First-principles data

## rock-salt SrTe
PW91 results
V/N: 37.8 Å³ per atom

## half-Heusler HfNiSn (F-43m)
PBEsol0 results
theoretical electronic band gap: 1.15 eV
experimental value: band gap 0.49 eV (roughly, above 200 K, from the activation of conduction, on a single crystal)

## inverse perovskite Sc₃AlN
r2SCAN meta-GGA results
electron-phonon resistivity at 300 K: 22.6 uOhm cm
experimental value: Sc3AlN (Pm-3m): resistivity 41.2 μΩ cm (single crystal, film, 295 K)

## Zn3MnS4 (P3m1)
r2SCAN meta-GGA results
shear modulus μ: 29 GPa
Young modulus: 78 GPa

## D022 NbPd₃, shear strain of +1.2% between the [001] and [110] directions
GGA-PBEsol results
electron-phonon resistivity at 300 K: 12.7 uOhm cm

## ScNiSi₃ (Cmmm)
r²SCAN+rVV10 results
net magnetic moment μ: 0.00 μ_B/atom

## AlBN₂ (P4̄m2), +4.5% (001) biaxial strain, out-of-plane dimension fixed
DFT-LDA results
strain energy: 58.06 meV/atom
mean in-plane stress σ∥ (positive = tensile): 23.76 GPa

## ZnO
Tersoff (force field) results
remark: without LO-TO splitting
highest phonon wavenumber at q = 0 (without LO–TO splitting): 662 cm-1
experimental value: highest zone-centre phonon 551.7 cm⁻¹ (single crystal, 10 K, inelastic neutron scattering)

## TaRuRhAl (P4mm)
r²SCAN+rVV10 results
theoretical electronic band gap: 0.00 eV

## InGaSbP₃ (P3m1)
r2SCAN meta-GGA results
V/N: 24.7 Å³ per atom

## Cu2MgO4 (C2/m), double counting: following, kelvin: 600
PBEsol+DMFT at 600 K, paramagnetic results
Eg (DMFT, paramagnetic): 0.0 eV
m*/m_band (DMFT): 3.0
DMFT Sommerfeld coefficient Cel/T per formula unit: 46.3 mJ/(mol K²)
largest screened local moment along one axis from paramagnetic DMFT: 0.8 μB
largest instantaneous local magnetic moment along one axis from DMFT: 1.14 μB

## Li (Im3̄m)
rSCAN results
V/N: 21.3 Å³ per atom
experimental value: volume 21.63 Å³/atom (293 K, diffraction)

## cubic KCdF3 (Pm-3m)
PBE0 results
net magnetic moment μ: 0.00 μ_B/atom

## fluorite-type GeO₂
GGA-PBEsol results
ρ: 6.380 g/cm^3
avg. NN distance rNN: 2.068 Å
lattice parameter a: 4.776 Å
shortest interatomic distance involving Ge: 2.068 Å
experimental value: GeO2 (phase not stated): density 4.25 g/cm³

## BaGe (Cmcm)
PBE+D3 results
V/N: 32.5 Å³ per atom
experimental value: volume 32.45 Å³/atom (diffraction)

## TiV2CN2 (P-6m2)
SevenNet-0 (machine-learned potential) results
bulk modulus B0: 261 GPa

## Heusler YPd₂Pb
GGA-PBEsol results
remark: without LO-TO splitting
highest phonon wavenumber at q = 0 (without LO–TO splitting): 156 cm-1

## Rb3TaO4 (Cmc21)
r²SCAN+rVV10 results
V/N: 22.0 Å³ per atom

## ZrBeB (Immm)
linear response in PBEsol results
λep: 0.38

## Rb₂MgHfO₄ (P2/c)
r2SCAN meta-GGA results
V/N: 14.6 Å³ per atom

## SnBO₂F (C2)
HSE06 hybrid DFT results
theoretical electronic band gap: 3.94 eV

## PtThO (P4/nmm)
PET-MAD, harmonic (on a structure that the potential relaxed and DFT didn't) results
lowest zone-center optical phonon frequency (MLIP, imaginary shown as negative): 43 cm-1
highest Γ-point phonon frequency without LO-TO splitting (machine-learning potential): 471 cm-1
minimum phonon frequency over cell-doubling q-points with a machine-learned interatomic potential (negative values denote imaginary frequencies): 12 cm-1
frequency of the most unstable phonon mode with a machine-learned interatomic potential (negative, or 0 if all modes are stable): 0 cm-1
maximum phonon frequency (machine-learning potential): 525 cm-1
mean phonon frequency ⟨ω⟩ (MLIP): 178 cm-1

## Cs2NiP (P-3m1)
r²SCAN+rVV10 results
E_f: -0.35 eV/atom

## CsBrF₂ (C2/m)
r²SCAN+rVV10 results
E_f: -1.94 eV/atom

## Na₅Al₃F₁₄ (P4/mnc)
r2SCAN meta-GGA results
V/N: 11.4 Å³ per atom
experimental value: volume 11.63 Å³/atom (diffraction)

## ZnTe (F-43m), at 0.5 GPa
GW (G0W0@PBE) results
theoretical lowest direct band-gap energy E_dir: 2.325 eV
experimental value: ZnTe (F-43m) at ambient pressure: band gap 2.2 eV (approximate)

## YGaPb (F4̄3m)
DFT-LDA results
lowest zone-centre optic mode frequency (negative when imaginary): 105.1 cm-1

## Hf2Zr2C3Cl2 (P-3m1)
r²SCAN+rVV10 results
V/N: 15.6 Å³ per atom

## TiWRe₂ (Fm3̄m)
r2SCAN meta-GGA results
r2SCAN resistivity of a square wire of width 8 nm at 300 K: 32.8 uOhm cm

## Pd (Fm-3m), +0.75% biaxial strain in the (001) plane
GGA-PBEsol results
electron-phonon resistivity at 300 K: 8.4 uOhm cm
experimental value: unstrained Pd (Fm-3m): resistivity 10.54 μΩ cm (polycrystal, 293 K, handbook value)

## rock-salt TaN
DFT-LDA results
mean Fermi speed: 10.54 10⁵ m/s

## PbCdF₄ (P4/mmm)
GGA-PBEsol results
directional harmonic mean hole mass ⟨1/mh*⟩⁻¹: 2.337 m₀